Simulation summary

orthorhombic MgV₂O₅ (Cmcm), at 12 gigapascals by r2SCAN meta-GGA -> unit-cell parameter a 3.638 angstrom, b-axis length 9.550 angstrom, unit-cell edge length c 10.57 angstrom, ρ_calc 3.730 g/cc, average nearest-neighbor distance 1.775 angstrom, shortest Mg nearest-neighbour distance 1.949 angstrom [observed: MgV2O5 (Cmcm): a = 3.692 Å (X-ray diffraction, on the paper's own axes)]
tetragonal lanthanum copper oxytelluride (P4/nmm) by revPBE -> unit-cell parameter a 4.217 angstrom, unit-cell edge length c 9.551 angstrom [observed: a = 4.181, c = 9.342 Å (Rietveld refinement of powder diffraction)]
cubic MgNi₂Sb (Fm3̄m), Pb_Sb, on 1 of 8 sublattice sites by r2SCAN meta-GGA -> unit-cell parameter a 6.126 angstrom, mean distance between the dopant and its 8 nearest neighbours 2.738 angstrom, per-atom volume change ΔV/V_0 0.758 %
orthorhombic magnesium tetraboride (Pnma) by HSE06 hybrid DFT -> unit-cell parameter a 5.445 angstrom, b-axis length 4.372 angstrom, unit-cell edge length c 7.420 angstrom [observed: a = 5.464, b = 4.428, c = 7.472 Å (diffraction, on the paper's own axes)]
tetragonal RhPtGa₄ (P4/mmm), Al_Ga, on 1 of 16 sublattice sites by DFT (PBEsol) -> unit-cell parameter a 4.135 angstrom, unit-cell edge length c 5.927 angstrom, mean distance between the dopant and its 10 nearest neighbours 2.770 angstrom, per-atom volume change ΔV/V_0 -0.066 %
tetragonal Hf₃Ti₄N₇ (I4mm), C_N (site 1 of 7), 14.3% C-doped by r2SCAN meta-GGA -> unit-cell parameter a 3.107 angstrom, unit-cell edge length c 30.82 angstrom, mean distance between the dopant and its 6 nearest neighbours 2.140 angstrom, per-atom volume change ΔV/V_0 0.938 %
rhombohedral NaRhSe₂ (R3̄m) by r2SCAN meta-GGA -> unit-cell parameter a 3.779 angstrom, unit-cell edge length c 19.68 angstrom
monoclinic Ge₁₁Si (C2), As_Ge (site 4 of 8), on 1 of 33 sublattice sites by r2SCAN meta-GGA -> unit-cell parameter a 5.676 angstrom, b-axis length 17.01 angstrom, unit-cell edge length c 5.677 angstrom, mean distance between the dopant and its 4 nearest neighbours 2.508 angstrom, per-atom volume change ΔV/V_0 1.292 %
α-vanadium pentoxide, Mg_V, on 1 of 8 sublattice sites by r2SCAN meta-GGA -> unit-cell parameter a 3.545 angstrom, b-axis length 11.65 angstrom, unit-cell edge length c 4.420 angstrom, mean distance between the dopant and its 5 nearest neighbours 1.993 angstrom, per-atom volume change ΔV/V_0 2.313 %
Ag2Mo2O7 (P-1), W substituting for Mo (4-fold site), 1 in 8 by HSE06 hybrid DFT (remark: doubtful: this method may have relaxed the cell to another structure than the given one) -> unit-cell parameter a 6.033 angstrom, b-axis length 7.651 angstrom, unit-cell edge length c 7.714 angstrom
tetragonal TbMn₂Si₂ (I4/mmm) by DFT (PBEsol) (remark: not the ground state) -> unit-cell parameter a 3.843 angstrom, unit-cell edge length c 10.18 angstrom, ρ_calc 7.181 g/cc, average nearest-neighbor distance 2.462 angstrom, mean bond length at the Mn site for 4-fold coordination 2.333 angstrom [observed: a = 3.93, c = 10.468 Å (ThCr2Si2 type, powder, X-ray diffraction)]
AlNi2Cu5 (C2/m), at 5 GPa by r2SCAN meta-GGA -> unit-cell parameter a 8.036 angstrom, b-axis length 3.510 angstrom, unit-cell edge length c 7.006 angstrom, ρ_calc 8.635 g/cc, average nearest-neighbor distance 2.466 angstrom, shortest Al nearest-neighbour distance 2.461 angstrom
tetragonal RhPt₂Cu₄Ni (I4/mmm) by r2SCAN meta-GGA -> unit-cell parameter a 5.314 angstrom, unit-cell edge length c 7.212 angstrom, ρ_calc 13.14 g/cc, average nearest-neighbor distance 2.604 angstrom, shortest Cu nearest-neighbour distance 2.604 angstrom, largest Cu–ligand distance in the first coordination shell 2.657 angstrom
triclinic C₁₂H₁₂Cl₄AuN₂ (P1̄) by r2SCAN+D3(BJ) -> unit-cell parameter a 6.773 angstrom, b-axis length 7.301 angstrom, unit-cell edge length c 8.314 angstrom, ρ_calc 2.420 g/cc, average nearest-neighbor distance 1.308 angstrom, shortest C nearest-neighbour distance 1.078 angstrom
μ-Mo₆Co₇, at 4.5 gigapascals by DFT (PBEsol) -> unit-cell parameter a 4.664 angstrom, unit-cell edge length c 25.01 angstrom, ρ_calc 10.45 g/cc, average nearest-neighbor distance 2.433 angstrom, shortest Co nearest-neighbour distance 2.328 angstrom, largest Co–ligand distance in the first coordination shell 2.813 angstrom [observed: Mo6Co7 (W6Fe7 type (D8_5), R-3m) at ambient pressure: a = 4.767, c = 25.65 Å (ideal composition, hexagonal axes, X-ray diffraction)]
MgPbSSe (R3m) by DFT (PBEsol) -> unit-cell parameter a 3.984 angstrom, unit-cell edge length c 19.99 angstrom, ρ_calc 6.210 g/cc, average nearest-neighbor distance 2.760 angstrom, shortest Pb nearest-neighbour distance 2.976 angstrom, largest Pb–ligand distance in the first coordination shell 2.997 angstrom